{"formula": "(0001)-oriented K₂O₈RbScV₂ surface", "sg": "P3̄m1", "xc": "r²SCAN+rVV10", "surface semilocal electron affinity [eV]": 2.67, "surface semilocal ionisation energy [eV]": 6.19}
{"formula": "FORh", "sg": "P2₁", "xc": "r2SCAN", "energy above hull [meV/atom]": 96, "cohesive energy [eV/atom]": 4.26, "density [g/cm³]": 6.59}
{"formula": "Br₃C₂Gd₄", "sg": "Pnma", "xc": "r2SCAN", "absorption of a small sphere in water (400 to 700 nm) [μm²/μm³]": 9.7, "absorption of a small sphere in water (700 to 1350 nm) [μm²/μm³]": 5.3}
{"formula": "MnIr3Al2", "sg": "P4/mmm", "case": "193Ir Mössbauer spectrum", "xc": "r2SCAN", "mean isomer shift against Ir metal [mm/s]": -0.37}
{"formula": "SrP2O6", "sg": "C2/c", "xc": "HSE06", "calculated band gap [eV]": 7.59, "observed": "SrP2O6 (amorphous): optical gap = 6.8 eV (metaphosphate glass, thin sample, edge at 180 nm, VUV transmission edge)"}
{"formula": "Bi₂Hf₂Ni₄Sb₂Zr", "sg": "I4̄2m", "xc": "r2SCAN", "electrons per atom (filled shells, Bi 6s)": 1.6, "band centre from the valence band top (filled shells, Bi 6s) [eV]": -11.30, "electrons per atom (filled shells, Bi 6p)": 3.7, "band centre from the valence band top (filled shells, Bi 6p) [eV]": -2.91, "electrons per atom (filled shells, Sb 5s)": 1.5, "band centre from the valence band top (filled shells, Sb 5s) [eV]": -10.12}
{"formula": "ErZn₂", "sg": "Imma", "xc": "r2SCAN", "volume [Å³ per atom]": 19.1}
{"formula": "(013)-oriented Mo₂NbW₃ surface", "sg": "Imma", "xc": "r2SCAN", "surface energy [J/m²]": 3.44}
{"formula": "AsLa₄Te₃", "sg": "Cmmm", "xc": "r²SCAN+rVV10", "mean Bader charge (La) [e]": 1.54, "mean Bader charge (As) [e]": -1.88, "mean Bader charge (Te) [e]": -1.42}
{"formula": "Cu₃F₁₂KNa₄", "sg": "Im3̄", "xc": "r2SCAN", "mean Bader charge (K) [e]": 0.91, "mean Bader charge (Na) [e]": 0.90, "mean Bader charge (Cu) [e]": 1.43, "mean Bader charge (F) [e]": -0.73}
{"formula": "YRh2", "sg": "Fd-3m", "xc": "RPBE", "remark": "−0.34 eV and −0.26 eV on other faces", "adsorption energy of N by RPBE [eV]": -0.65}
{"formula": "rock-salt EuTe", "sg": "Fm-3m", "xc": "vdW-DF2", "isotropic shear modulus [GPa]": 21.5, "isotropic Young's modulus [GPa]": 52.4, "isotropic Poisson's ratio": 0.219, "elastic constant C11 [GPa]": 77.5, "elastic constant C12 [GPa]": 7.8, "elastic constant C13 [GPa]": 7.8, "observed": "C11 = 93.6 GPa (single crystal, 77.6 K, ultrasonic velocities), C12 = 6.7 GPa (single crystal, 77.6 K, ultrasonic velocities)"}
{"formula": "Mg₃N₂OZn", "sg": "P4/mmm", "xc": "HSE06", "remark": "doubtful", "hole mass (harmonic mean over directions) [m_e]": 1.091}
{"formula": "cubic ZnSe (110) covered by β-PbF₂ (110)", "xc": "r²SCAN+rVV10 with HSE06 band edges", "valence offset (film less substrate) [eV]": -2.48, "conduction offset (film less substrate) [eV]": 0.603}
{"formula": "C₇H₁₃ClN₂O", "sg": "P1̄", "xc": "r²SCAN+rVV10", "field gradient Vzz (O) [×10²¹ V/m²]": 19.5, "field gradient's asymmetry (O)": 0.70, "quadrupole coupling size (O) [MHz]": 12.1, "highest NQR line (O) [MHz]": 3.36, "field gradient Vzz (Cl) [×10²¹ V/m²]": -3.02, "field gradient's asymmetry (Cl)": 0.52}
{"formula": "FeSi-type AlPt", "case": "Ni at the Pt position (Ni_{Pt}), 1 out of 32", "xc": "HSE06", "remark": "doubtful", "density of states within about 0.4 eV of the Fermi level [states/eV per atom]": 0.161}
{"formula": "Pt₅Si₃Sr", "sg": "Cmcm", "xc": "r2SCAN", "plasma frequency [eV]": 3.30, "rms Fermi velocity [×10⁵ m/s]": 4.66, "resistivity times mean free path [×10⁻¹⁶ Ω m²]": 22.8, "lowest plasma frequency [eV]": 2.56, "highest plasma frequency [eV]": 3.88, "resistivity times mean free path along best axis [×10⁻¹⁶ Ω m²]": 17.7}
{"formula": "Cl₅Mo", "sg": "P1̄", "xc": "r²SCAN+U+rVV10", "Curie temperature [K]": 23, "mean field temperature [K]": 55, "Curie Weiss temperature [K]": 55, "magnon bandwidth [meV]": 54, "observed": "Cl5Mo (C2/m): Curie temperature = 22 K, Curie-Weiss temperature = 15 K (powder)"}
{"formula": "CaMg8", "sg": "I4/mmm", "xc": "r2SCAN", "permittivity at 633 nm (ε1)": -24, "permittivity at 633 nm (ε2)": 10}
{"formula": "La₂NaO₆W", "sg": "P2₁/c", "xc": "r²SCAN+U", "net moment [μB per atom]": 0.00}
{"formula": "L12-ordered IrMn₃", "xc": "BEEF-vdW", "energy of formation [eV per atom]": -0.23}
{"formula": "C54 Si₂Ti", "case": "(100) in-plane biaxial strain of -1.6%", "xc": "PBEsol+DMFT", "largest lasting moment of a d shell in the paramagnet [μB]": 0.071, "largest instantaneous moment of a d shell [μB]": 1.639, "mass enhancement of the quasiparticles": 1.092}
{"formula": "ordered In₀.₆₂₅Ga₀.₃₇₅P₀.₅As₀.₅", "sg": "Cm", "case": "+1.5% biaxial strain in (010), no Poisson relaxation", "xc": "B3LYP", "calculated band gap [eV]": 1.02}
{"formula": "ordered W₀.₇₅Mo₀.₂₅Se₁.₅S₀.₅", "sg": "P3m1", "xc": "r²SCAN+rVV10 and r²SCAN", "elastic constant (C11) [GPa]": 212, "elastic constant (C12) [GPa]": 46.9, "elastic constant (C13) [GPa]": 11.0, "elastic constant (C33) [GPa]": 48.2, "elastic constant (C44) [GPa]": 15.8, "elastic constant (C14) [GPa]": 0.0}